SrPtO3 (Cmcm), (110) surface, 9.2 Å film / HSE06 / surface ionization energy: 5.58 eV
NbPtSi (Pnma), Fe substitutional on Pt (Fe_Pt), 1 in 8 / HSE12s / density of states within about 0.4 eV of the Fermi level: 0.376 states/eV per atom
Sc₆In₂O(111) slab (Fm3̄m), Sc₃In termination above Sc₃In / r2SCAN / work function: 3.63 eV
NbW5Ta2 (I4/mmm) / PBEsol (remark: without LO-TO splitting) / highest zone-center phonon frequency: 253 cm⁻¹
BaSrTi₂O₆ (I4mm), O monovacancy (V_O), site 4b at 0 0.5 0.01 / DD-RSH-CAM (remark: further charges may be stable; By its imaginary polar vibration the perfect crystal would distort at 0 K, and these numbers are for the undistorted form) / transition level above valence band (+2/+1): 3.56 eV
Co₂TaSe₃ (P2₁/m) / r2SCAN+rVV10 / calculated band gap with spin-orbit coupling: 0.00 eV
Rh4ZnIn3 (P4/mmm) / r2SCAN / field gradient Vzz (Zn): 0.24 ×10²¹ V/m² / field gradient's asymmetry (Zn): 0.00 / quadrupole coupling size (Zn): 0.702 MHz / highest NQR line (Zn): 0.211 MHz
FePt₆Cu (P4/mmm) / PBEsol / lowest optical phonon at the zone centre (negative if imaginary): 82.02 cm⁻¹
Lu(SeO₃)F (P2₁/c) / r2SCAN / electron Frohlich coupling: 4.20 / electron polaron binding: 225 meV / electron polaron mass: 4.9 m_e / hole Frohlich coupling: 6.09 / mean longitudinal polar phonon: 51 meV
BaZn₃V₂O₈(OH)₂ (R3̄m), H monovacancy (v_H) / r2SCAN with HSE06 band edges (remark: further charges may be stable; By its imaginary polar vibration the perfect crystal would distort at 0 K, and these numbers are for the undistorted form) / emission width at 300 K (electron capture at charge 0): 0.53 eV
TiAl₃Co₄ (Im3̄m) / r2SCAN / volume: 11.6 Å³ per atom
CaSc₃Pt₄ (P4/mmm) / r2SCAN / states at Fermi level with spin-orbit coupling: 0.51 per eV per atom / cohesive energy with spin-orbit coupling: 5.50 eV/atom
Ba₃WO₆ (P1̄), mobile holes (h⁺) / HSE06+SOC / highest power factor over relaxation time (300 K): 10 ×10¹⁰ W/(m K² s) / highest power factor over relaxation time (600 K): 10 ×10¹⁰ W/(m K² s) / highest power factor over relaxation time (900 K): 11 ×10¹⁰ W/(m K² s)
TeSe2 (P1) / r2SCAN+rVV10 / elastic constant (C24): 0.5 GPa / elastic constant (C25): -1.2 GPa / elastic constant (C26): 1.5 GPa / elastic constant (C34): 7.9 GPa / elastic constant (C35): -0.1 GPa / elastic constant (C36): 0.4 GPa
TbRh₂B₂C (I4/mmm) / r2SCAN / mean Bader basin volume (Tb): 15.3 Å³ / mean Bader basin volume (Rh): 16.2 Å³ / mean Bader basin volume (B): 5.4 Å³ / mean Bader basin volume (C): 14.9 Å³
Y₄RhPt₃(011) slab (Pmm2), Pt termination above Y, Y and Rh / r2SCAN / work function: 3.37 eV
K3Tl3VBr8 (R-3m) / r2SCAN+SOC / magnetic anisotropy constant: -0.0063 MJ/m³ / spin magnetisation: 0.06 T
Mg2Rh2Ge3 (C2/m) / r2SCAN / interband ε2 (0.5 eV): 44 / interband ε2 (0.75 eV): 32 / interband ε2 (1 eV): 26 / interband ε2 (1.25 eV): 18 / interband ε2 (1.5 eV): 15 / interband ε2 (2 eV): 16
AgMg₂InTe₄ (I4̄2m), mobile electrons / r2SCAN+SOC / highest power factor over relaxation time (300 K): 4.2 ×10¹⁰ W/(m K² s) / highest power factor over relaxation time (600 K): 14 ×10¹⁰ W/(m K² s) / highest power factor over relaxation time (900 K): 24 ×10¹⁰ W/(m K² s)
Sc₂PdAl₃ (P6₃/mmc) / r2SCAN / mean Bader basin volume (Sc): 12.4 Å³ / mean Bader basin volume (Pd): 30.5 Å³ / mean Bader basin volume (Al): 16.5 Å³
ScZrAs2 (P4/mmm) / r2SCAN / interband ε2 (3 eV): 12 / interband ε2 (5 eV): 9.6
C₃₂H₂₆N₂O₄ (P1̄) / r2SCAN+D3(BJ) (remark: doubtful: the cell isn't fully relaxed) / volume: 8.6 Å³ per atom [observed: volume 8.84 Å³/atom (150 K, diffraction)]
Ti₄RhZn (P4/mmm) / r2SCAN / interband ε2 (3 eV): 13 / interband ε2 (5 eV): 8.3
Li₆Pr₃Bi₃Te₄O₂₄ (I4₁32) / HSE06 (remark: 4f levels left out) / calculated least direct gap: 4.75 eV